AuCo₃Sc₄ (space group No. 123) by DFT-r2SCAN → Sc 3d PDOS at E_F (states/eV/Sc atom) 0.34, Co 3d PDOS at E_F (states/eV/Co atom) 0.15, Au 5d PDOS at E_F (states/eV/Au atom) 0.073
Pt₂NiRh₂₁ (space group No. 71) by PET-OMat-S (machine-learned potential) → enthalpy of formation 0.0 eV atom⁻¹
UAcN₃ (space group No. 221) by r2SCAN+SOC → r²SCAN bandgap including SOC 0.42 eV
NpAgKBr₆ (space group No. 163) by r2SCAN+rVV10 shifted to the HSE06 gap → computed onset energy in excess of the band gap E_g 0.07 eV, photon energy hν at the 10 per micron onset of direct absorption 2.55 eV, 589 nm absorption coefficient due to k-conserving transitions 0.00 per μm, ideal solar cell efficiency for a 0.5 μm thick absorber with direct absorption only 10.5 %
PtCrO4 (space group I41md) by DFT-r2SCAN → largest atom-resolved magnetic moment 1.94 μ_B, spontaneous magnetization 0.38 T, Fermi-level spin polarization magnitude 100 %, FM stabilisation energy against the most favourable competing order 47 meV per magnetic atom
amorphous yttrium hafnium aluminum lanthanum oxide (Y₀.₂₉Hf₀.₂₈Al₀.₂₅La₀.₁₈O₁.₆₄) by r2SCAN+rVV10 (remark: a learned potential made the glass; this method failed its lab check; its conductivities tend to be low) → Allen–Feldman thermal conductivity κ_AF at 300 K 0.792 W/m-K, thermal diffusivity α at 300 K 0.341 mm²/s
V₃Tl₂Br₈ (space group No. 12) by r2SCAN+U+rVV10 → effective density of states for holes at T = 300 K 5.5e+20 cm^-3, energy offset ΔE to the next same-spin valence band 0.08 eV, energy distance to the opposite-spin VBM 0.18 eV
V2Ru3Ir3 (space group P-6m2), (10-13) surface by DFT-r2SCAN → surface energy σ 2.8 J m-2
hexagonal InGaO3 (space group P63/mmc), -1.5% uniaxial strain along [11-20] by r2SCAN+D4 → lowest zone-center optical phonon frequency (negative if imaginary) 85.95 cm⁻¹, mean electronic dielectric constant ε_∞ 4.058, isotropically averaged refractive index n(λ → ∞) 2.014
Y₂SrTe₄ (space group No. 10) by r2SCAN+rVV10 → K/μ 1.55, v_l 3.56 km/s, shear-wave speed c_s 2.10 km/s, average sound velocity 2.32 km/s, Debye temperature T_D 209 K, κ_L,min 0.39 W/m-K
VGa₂Br₈ (space group No. 12) by r2SCAN+U+rVV10 → CBM effective mass 0.55 mₑ
Zr₂₁S₈ (space group No. 87), (001)-oriented surface, top layer Zr₂₁S₈, then Zr₂₁S₈ by DFT-r2SCAN → work function 3.1 eV
Pd₈Ge₂P (space group No. 12) by DFT-r2SCAN → C44 49.5 GPa, C55 35.2 GPa, C66 41.3 GPa, C15 -25.6 GPa, C25 19.7 GPa, C35 -0.4 GPa
Zn₃BaSb₃ (space group No. 148) by r2SCAN+rVV10 → DOS(E_F) 0.33 per eV per atom
ThLi₂S₃ (space group No. 12) by DFT-r2SCAN → electron effective mass along a direction 3° from [101] 0.59 mₑ, electron mass parallel to the b-axis 0.75 mₑ, [10−1]-direction electron mass 1.4 mₑ
BaHgSbH (space group P3m1) by r2SCAN+rVV10 → average Bader charge of Ba 1.38 e, average Bader charge of Hg -0.27 e, average Bader charge of Sb -0.65 e, average Bader charge of H -0.46 e
ZnCo₅La₁₂ (space group No. 71) by DFT-r2SCAN → relative change in magnetic moment per unit volumetric strain, (dM/M)/(dV/V) 2.03, bulk modulus under hydrostatic loading 40.7 GPa
Al₂MgSe₄ (space group No. 40) by DFT-HSE06 → enthalpy of formation -1.1 eV atom⁻¹
RuYLa (space group No. 14) by DFT-r2SCAN → enthalpy of formation -0.3 eV atom⁻¹
In₃Pd₇ (space group No. 12) by DFT-r2SCAN → enthalpy of formation -0.5 eV atom⁻¹
Co₃Cr₃B₈ (space group No. 25) by DFT-r2SCAN → volume 8 Å³ per atom
Cu₂B₂Se₃S (space group No. 5), for T = 300 K by DFT-r2SCAN → phonon frequency below which 50% of the heat is carried for a grain size of 100 nm 61 cm⁻¹, phonon frequency below which 90% of the heat is carried for a grain size of 100 nm 156 cm⁻¹
Sc6WO12 (space group R-3) by DFT-r2SCAN → static ε_r 30
Ca5(PO4)3Cl (space group P63/m) by DFT-r2SCAN (remark: without LO-TO splitting) → highest optical phonon frequency at Γ 1149 cm⁻¹
BiCa₂SbO₆ (space group No. 14) by DFT-r2SCAN → ρ_calc 6.17 g/cm³, E_hull (compound itself excluded from the hull) 29 meV per atom, cohesion energy 4.85 eV atom⁻¹
PbS₂O₃ (space group No. 61) by DFT-HSE06 → computed monolayer bandgap E_g 4.91 eV
AmLaBr₄ (space group No. 15) by r2SCAN+rVV10 → energy offset ΔE to the next same-spin valence band 0.00 eV
ZnNaP (space group No. 129), Fe(Zn) by DD-RSH-CAM → (+1/0) defect level above the top of the valence band 0.14 eV, (+1/0) defect level below the bottom of the conduction band 2.01 eV
Ni₁₂La₂P₇ (space group No. 174) by DFT-r2SCAN → magnetization M 0.0 μB per atom
rock-salt EuO by PET-OMat, Reuss's bound at 300 K, on a structure that the potential relaxed and DFT didn't → B_0 91 GPa [experiment: bulk modulus 92 GPa (single crystal, 78 K, adiabatic)]
BaAg2SiTe2Se2 (space group C2) by r2SCAN+SOC (remark: The undoped crystal's own electrons and holes change the coefficient by 10 μV/K or more up to 10¹⁸ per cm³ at 600 K and up to 10¹⁹ at 900 K, and the second set's often at heavier doping and lower temperature too. Those values hang on the gap, and on giving electrons and holes the same relaxation time. r2SCAN usually makes a gap too narrow. HSE06 gives these bands a gap of 0.93 eV) → intrinsic carrier density at 300 K 2.5e+14 cm^-3, intrinsic carrier density at 600 K 1.2e+17 cm^-3, intrinsic carrier density at 900 K 1.3e+18 cm^-3
VTi₂O₄ (space group No. 74), Va(V)⁰, V-rich conditions by r2SCAN+U → ΔE_f 0.0 eV